Measurements on K3Sb (P63/mmc) find a band gap of 1.1 eV (hexagonal, Na3As type, n-type). K3Sb (space group P63/mmc) was studied in HSE06@PBE, where its calculated electronic band gap equals 1.0 eV. Within PBE, rhombohedral VNbCN (space group R3m) is found to have a calculated electronic band gap of 0.0 eV. Within HSEsol, rhombohedral NaBiTe₂ (space group R3̄m) is found to have a calculated electronic band gap of 1.6 eV. tetragonal GePbC₂ (space group P4̄m2) was studied in WC, where its calculated electronic band gap equals 0.4 eV. orthorhombic NaLiTe (space group Pnma) was studied in HSE06, where its calculated electronic band gap equals 3.2 eV. As measured, PtS (tetragonal, B17, P42/mmc) has a band gap of 0.64 eV (polycrystal, thermal gap, p-type). tetragonal platinum(II) sulfide (PtS) (space group P4₂/mmc) (-0.75% uniaxial strain along [001]) was studied in HSE06, where its calculated electronic band gap equals 1.7 eV. Measurements on CdF2 (Fm-3m) find a band gap of 7.8 eV (an indirect gap, at an unstated temperature). fluorite cadmium fluoride was studied in r2SCAN, where its calculated electronic band gap equals 3.7 eV. In experiments on unstrained SrTe (Fm-3m), the smallest direct gap is 3.6 eV (optical spectroscopy). Within PBEsol, rock-salt SrTe (space group Fm-3m) (-0.8% biaxial strain in the (001) plane) is found to have a calculated electronic band gap of 1.5 eV. Within PBEsol, hexagonal SnGe (space group P6₃mc) (at 0.5 GPa) is found to have a calculated electronic band gap of 0.0 eV. Within r2SCAN, hexagonal Hf₃C (space group P6₃/mmc) is found to have a calculated electronic band gap of 0.0 eV. Within HSE06, trigonal Be₂TaN₃ (space group P3̄m1) is found to have a calculated electronic band gap of 1.6 eV. Within r²SCAN+rVV10, orthorhombic PbGaO(BO₃) (space group Pnma) is found to have a calculated electronic band gap of 3.5 eV. Within PBE, cubic RuSeS (space group P2₁3) is found to have a calculated electronic band gap of 0.4 eV. Experimentally, As (black arsenic, Cmce) at ambient pressure has a band gap of 0.3 eV (direct, bulk). orthorhombic arsenic (at 2 GPa) was studied in PBE+D3(BJ), where its calculated electronic band gap equals 0.0 eV. Measurements on BP (F-43m) find a band gap of 2.0 eV (300 K). Within GW (G0W0 from PBE), zinc-blende boron phosphide (space group F4̄3m) is found to have a calculated electronic band gap of 1.9 eV. Within B3LYP, hexagonal Ba₂AgAuBi₂ (space group P6̄m2) (-3% uniaxial strain along [0001]) is found to have a calculated electronic band gap of 0.0 eV. Within HSE06, rhombohedral tungsten hexaiodide (WI₆) (space group R3̄) is found to have a calculated electronic band gap of 0.1 eV. Within HSE06, Sr2(S2O7)(SO4) (space group P1) is found to have a calculated electronic band gap of 7.6 eV. orthorhombic Rh₂CuAl (space group Pmm2) was studied in PBEsol, where its calculated electronic band gap equals 0.0 eV. Within HSE03, trigonal InGa₃TeSe₃ (space group P3m1) (+1.2% shear strain between [1-100] and [11-20]) is found to have a calculated electronic band gap of 0.8 eV. orthorhombic LiMg₂AlO₄ (space group Cmmm) was studied in HSE06, where its calculated electronic band gap equals 7.3 eV. As measured, AlPO4 (phase not stated) has an optical gap of 8.1 eV. Within DD-r²SCANH, low-cristobalite AlPO4 (space group C2221) is found to have a calculated electronic band gap of 10.6 eV. Within LDA, a 2D sheet of HfSnS₄ is found to have a calculated electronic band gap of 0.2 eV. Measurements on NaSbTe2 (alloy, Fm-3m) find a band gap of 0.47 eV. Within G0W0 from HSE06 with spin-orbit coupling, monoclinic NaSbTe₂ (space group Cc) (start: HSE06) is found to have a calculated electronic band gap of 1.1 eV. As measured, Al0.5In0.5N (alloy, wurtzite, P63mc) has an optical gap of 2.56 eV (film, sputtered on sapphire, degenerate n-type 10^20-10^21 cm-3, Burstein-Moss shifted). Within HSE03, InAlN2 (space group P3m1) is found to have a calculated electronic band gap of 1.9 eV. orthorhombic Ca₂HgBiAs (space group Cmc2₁) was studied in r2SCAN, where its calculated electronic band gap equals 0.0 eV. Within HSE06, monoclinic Sr₃Si₂As₄ (space group C2/c) is found to have a calculated electronic band gap of 1.5 eV. Within HSE06, Cs2KYI6 (space group Fm-3m) is found to have a calculated electronic band gap of 4.3 eV. tetragonal In₂PAs (space group P4̄m2) (on the lattice of In2PSb) was studied in HSEsol, where its calculated electronic band gap equals 0.2 eV. monoclinic ZrSnS₄ (space group P2/m) was studied in HSE06+D3, where its calculated electronic band gap equals 0.6 eV. In the lab, RhTeCl (Cm) shows a band gap of 0.7 eV (295 K, transmission EELS onset). Within r²SCAN+D4, RhTeCl (space group Pmmn) is found to have a calculated electronic band gap of 0.0 eV. Within HSE06, MnBr3 (space group P-1) is found to have a calculated electronic band gap of 1.6 eV.